Calculated properties

According to rSCAN, RuPtNi2Ge2 (P4mm) has a net spin moment of 0.2 μB/atom.
According to r2SCAN+rVV10, C12H13NO5 (P21) has an average volume per atom of 9 A^3/atom.
According to r²SCAN, Pr2Co15Al2 (R-3m, rhombohedral) has a shear modulus of 52.4 GPa, a modulus of elasticity in tension of 140 GPa, a ν of 0.34, a crystallographic density Dx of 8.02 g cm⁻³, a bulk modulus of 145 GPa and an elastic anisotropy (universal index) of 0.73.
According to r²SCAN, YMgNiCu (F-43m, cubic) has a density of electronic states at εF of 0.65 per eV per atom.
At the vdW-DF-C09 level, Lu2CuAu (Fm-3m, cubic) shows a near-Fermi-level density of states (DOS, window half-width ≈ 0.2 eV) of 0.482 states/eV per atom and an avg. Fermi velocity vF of 5.056 10⁵ m/s.
According to r2SCAN+D3(BJ), C4H21NO6 (P21/m) (at 2 GPa) (remark: without LO-TO splitting) has a top zone-centre optical mode of 3412 cm⁻¹.
According to GGA-PBEsol, Ir2CdGa (Cmmm, orthorhombic) has a near-Fermi-level density of states (DOS, window half-width ≈ 0.4 eV) of 0.451 states/eV per atom and a maximum zone-centre phonon frequency ω_max of the modelled cell of 236.4 cm⁻¹.
According to r²SCAN, MgZrPtAg (F-43m, cubic) has a ΔHf of -0.6 eV per atom.
According to r²SCAN, Se-for-Si substitution at the TiSi2(010)/Si(001) interface, TiSi2 in the C54 phase (1.35×10¹⁴ atoms/cm²) (remark: the contact is strongly strained; an idealized interface; this method failed its lab check) has an energy change on moving the impurity from the main interface site to a substitutional site in the silicon interior of 2.20 eV, an energy at the substitutional site in the seventh Si atomic layer relative to the main interface site of 2.16 eV, an energy change on moving the impurity from the main interface site to a substitutional site in the third atomic layer of Si of 0.32 eV, a site energy when replacing a host atom in the second silicon atomic layer, with the main interface site taken as zero of 0.49 eV, a site energy w.r.t. the main interface site (substitutional, 1st Si atomic layer) of 0.04 eV and a ΔE(X_Si, layer 2 of C54-TiSi2), referenced to the main interface site of 0.00 eV.
According to r2SCAN+rVV10, Na2Sr3NpS6 (C2/m, monoclinic) has a dNN(Np–S) of 2.72 angstrom, a dNN(Na–S) of 2.92 angstrom and a dNN(Sr–S) of 2.92 angstrom.
At the r²SCAN level, a V_{O} (q = 0) center in pyrite IrO2 (O-rich chemical potentials) shows a formation energy of 4.1 eV.
According to r²SCAN, SrCu5Ga2 (Immm, orthorhombic) has a real part of the dielectric constant at a wavelength of 633 nm of -19 and an imaginary part of the relative permittivity at 633 nm of 9.0.
Experimentally, V3Pb (Pm-3n) has a volume of 15.04 Å³/atom (diffraction). According to PET-OMat-S (machine-learned potential), A15 V3Pb (Pm-3n, cubic) has an average volume per atom of 16 A^3/atom.
According to r²SCAN, LuGa2 (Imma, orthorhombic) has a Lu-site Vzz of -2.49 ×10²¹ V/m², an EFG asymmetry parameter η at the Lu site of 0.07, a Lu NQCC (absolute value) of 210 MHz, a position of the highest-frequency peak in the lutetium NQR spectrum of 45.1 MHz, a Ga-site Vzz of 4.74 ×10²¹ V/m² and an EFG asymmetry parameter η at the Ga site of 0.00.
At the r²SCAN level, Cu3Ga4 (C2/m, monoclinic) shows a dNN(Cu–Ga) of 2.46 angstrom and a closest Cu–Cu contact distance of 2.48 angstrom.
At the r²SCAN level, Ru5RhGa6 (Immm, orthorhombic) shows a Drude plasma energy ħΩ_p of 5.78 eV, a Fermi-surface rms average of vF of 4.58 ×10⁵ m/s, a product of electrical resistivity ρ and carrier mean free path λ of 8.29 ×10⁻¹⁶ Ω m², a plasma frequency along the direction where it is lowest of 5.40 eV, a largest principal value of ωp of 6.08 eV and a product of bulk resistivity and mean free path (ρ0λ) along the optimal axis of 7.81 ×10⁻¹⁶ Ω m².
According to r2SCAN+rVV10 with HSE06 band edges, the rhombohedral LaAlO3 (10-14)/Ga2Se3 (010) heterojunction has a valence band offset ΔEv (positive if lower in Ga2Se3) of -2.39 eV and a conduction band offset ΔEc (positive if lower in Ga2Se3) of 0.79 eV.
At the r²SCAN level, Tl2Mo9S11 (R-3, rhombohedral) shows a bulk modulus of 45.5 GPa.
At the PBEsol with the coupling to phonons level, ScNbGaC (P-6m2, hexagonal) shows a γ of 4.14 mJ/(mol K²).
At the r2SCAN+rVV10 level, KMnPSe5 (C2/m, monoclinic) shows an E_above_hull of 33 meV atom⁻¹, an atomization energy per atom of 3.30 eV per atom and a crystallographic density Dx of 4.03 g cm⁻³.
According to r2SCAN+rVV10, a random alloy of AgInSe0.208S1.792 (I-42d) has a mixing energy per atom (ΔE_mix) of 1.0 meV atom⁻¹, an interaction parameter of mixing Ω_mix of 0.021 eV per shared site, a crystallographic density Dx of 5.01 g cm⁻³ and an excess volume relative to Vegard's law of -0.1 %.
According to r2SCAN+rVV10, ZnPt3O8 (R-3m, rhombohedral) has a R(450 nm) of 20 %, a R(550 nm) of 19 %, a R(633 nm) of 18 % and a R(650 nm) of 18 %.
According to r²SCAN, Li on Ga's site next to Zn on Ga's site in β-Ga2O3 (C2/m) (remark: the host may rearrange around Li_Ga–Zn_Ga(+1)) has a (+/0) CTL above the VBM of 0.28 eV.
At the r2SCAN-L level, AuCuAl (P3m1, trigonal) shows a near-Fermi-level density of states (DOS, window half-width ≈ 0.2 eV) of 0.259 states/eV per atom and an avg. Fermi velocity vF of 10.24 10⁵ m/s.
At the r²SCAN level, Ca4Ti3O10 (Pbca, orthorhombic) shows a Λ at κ_cum/κL = 0.5 (r2SCAN phonon BTE, 300 K) of 3.3 nm and a proportion of heat-carrying phonon scattering due to four-phonon interactions in an r2SCAN BTE calculation at 300 K of 14.4 %.
At the r2SCAN+rVV10 level, CsPbPuI6 (P312) shows a dNN(Pu–I) of 3.11 angstrom, a dNN(Pb–I) of 3.22 angstrom and a dNN(Cs–I) of 3.76 angstrom.
According to GFN1-xTB (tight binding), In4AlP4Sb (R3m, rhombohedral) (+1% [0001] uniaxial strain) has a strain energy of 0.709 meV atom⁻¹ and a tension-positive uniaxial stress of 0.842 GPa.
According to r²SCAN, Ti3NbZn2 (Cmmm, orthorhombic) has a Ti 3d partial density of states at the Fermi level per eV per Ti atom of 1.25, a Nb 4d partial density of states at the Fermi level per eV per Nb atom of 0.86 and a Zn 3d partial density of states at the Fermi level per eV per Zn atom of 0.023.
According to r2SCAN with spin–orbit coupling, C8H12BiCu2I5N4 (P-1, triclinic) has a valence-band spin splitting of 0.00 meV, a k-linear spin-splitting coefficient of the valence band of 0.00 eV Å, a conduction-band spin splitting of 0.00 meV and a conduction-band spin-splitting coefficient α of 0.00 eV Å.
At the r²SCAN level, Hf2Ta2Pd (I4/mmm, tetragonal) shows a bare conduction-electron plasma energy Ep of 4.87 eV, a smallest principal Drude plasma energy ħω_p of 3.70 eV, a ħω of the lowest plasmon of 19.80 eV, a localised surface plasmon Q factor (−ε1/ε2) for 633 nm light of 0.00, a fraction of incident sunlight absorbed by an opaque specimen of 38 % and a visible light transmittance of a 10 nm film of 20 %.
According to r2SCAN+DMFT at 600 K with a fixed double counting, Co3InC (Pm-3m, cubic) has a relative DMFT spectral weight of the magnetic ions at the poorer gap edge (taken as 0 for no gap or a gap set by a wide band) of 0.00 % and a mean persistent Co moment (DMFT) of 0.26 μB.
According to r2SCAN with spin–orbit coupling, p-type carriers in SrB4O6F2 (P-1, triclinic) (remark: The holes are so heavy that they may hop rather than move in bands, which the calculation assumes) has a thermopower at 900 K for a doping level of 1e+18 cm⁻³ of 846 uV/K, a thermopower at 900 K for a doping level of 1e+19 cm⁻³ of 648 uV/K, a thermopower at 900 K for a doping level of 1e+20 cm⁻³ of 449 uV/K and a thermopower at 900 K for a doping level of 1e+21 cm⁻³ of 248 uV/K.